Ti₃CoS₆ (R3) (ordered R3 structure with 50% unlike-atom pairs) was studied in DFT-PBEsol, where its formation energy from the elements equals -1.25 eV atom⁻¹.
Within HSE06+SOC, conduction-band electrons in CaInNbO₅ (C2/c) is found to have an absolute Seebeck coefficient S(T = 300 K) at doping level N = 1e+18 cm⁻³ of -430 uV/K, an absolute Seebeck coefficient S(T = 300 K) at doping level N = 1e+19 cm⁻³ of -238 uV/K, an absolute Seebeck coefficient S(T = 300 K) at doping level N = 1e+20 cm⁻³ of -82 uV/K and an absolute Seebeck coefficient S(T = 300 K) at doping level N = 1e+21 cm⁻³ of -55 uV/K.
Co₂SiGe (P2₁) (with the lattice vectors of Ru₂SiGe) was studied in SevenNet-0 (machine-learned potential), where its K_0 equals 80 GPa.
RbTl₂RhBr₆ (P2₁/c) was studied in r²SCAN+rVV10, where its cell volume per atom equals 31.9 Å3/atom.
Within PBEsol ΔSCF, scaled to measurement, Li2Ba2Mg2Al2GeSiN8 (C2) is found to have a predicted lowest Ce³⁺ 4f → 5d excitation energy of 2.12 eV.
a L12 VRh₃(311) slab (film 4.5 angstroms in thickness) was studied in r²SCAN+D3(BJ), where its calculated band gap equals 0.00 eV.
Ba₂As₂O₅ (P2₁/c) was studied in DFT-r2SCAN, where its cell volume per atom equals 17.8 Å3/atom.
Mg₃La₃IrPd₂ (P-62m) was studied in BLYP, where its electronic DOS in a window of about ±0.2 eV centered on the Fermi energy equals 0.714 states/eV per atom.
Li₂Al₂Si₃O₁₀·2H₂O (Fdd2) was studied in DFT-HSE06, where its calculated band gap equals 6.71 eV.
NiPdB (Fdd2) was studied in DFT-r2SCAN, where its main component V_zz of the EFG tensor at Ni equals 1.64 ×10²¹ V/m², its quadrupole asymmetry parameter for nickel equals 0.65, its absolute value of eQV_zz/h at the nickel nucleus equals 6.42 MHz, its highest NQR transition frequency for Ni equals 3.43 MHz, its main component V_zz of the EFG tensor at Pd equals -3.59 ×10²¹ V/m² and its quadrupole asymmetry parameter for palladium equals 0.67.
Conduction-band electrons in HfTi₂Ni₄As₄ (Pm) was studied in r²SCAN+SOC (remark: The undoped crystal's own electrons and holes change the coefficient by 10 μV/K or more up to 10²¹ per cm³ at 300 K, up to 10²¹ at 600 K and up to 10²¹ at 900 K, and the second set's often at heavier doping and lower temperature too. Those values hang on the overlap, and on giving electrons and holes the same relaxation time. r2SCAN can close a real gap. HSE06 gives these bands no gap), where its absolute Seebeck coefficient S(T = 900 K) at doping level N = 1e+18 cm⁻³ equals -1 uV/K, its absolute Seebeck coefficient S(T = 900 K) at doping level N = 1e+19 cm⁻³ equals -1 uV/K, its absolute Seebeck coefficient S(T = 900 K) at doping level N = 1e+20 cm⁻³ equals -3 uV/K and its absolute Seebeck coefficient S(T = 900 K) at doping level N = 1e+21 cm⁻³ equals -22 uV/K.
Within r²SCAN with HSE06 band edges, the Eu_Ba defect in BaAl(BO₃)F₂ (P-62c) is found to have a (+1/0) charge transition level above the VBM of 2.82 eV and a (+1/0) charge transition level below the CBM of 5.48 eV.